{"compound": "spinel ZnGa2O4", "space_group": "Fd-3m", "method": "HSE06", "calculated least direct gap [eV]": 4.67, "calculated band gap with spin-orbit coupling [eV]": 4.46}
{"compound": "ZnSc2Se4", "space_group": "P63mc", "method": "r2SCAN+rVV10", "calculated least direct gap [eV]": 0.94, "experimental value": "ZnSc2Se4 (Fd-3m): band gap 1.35 eV (powder, diffuse reflectance)"}
{"compound": "Sr2TmTaO6", "space_group": "Imm2", "method": "HSE06", "remark": "4f levels left out", "calculated least direct gap [eV]": 5.09}
{"compound": "TlNpMoO6", "space_group": "P-31c", "method": "r2SCAN+U", "calculated least direct gap [eV]": 1.04, "calculated band gap with spin-orbit coupling [eV]": 0.75}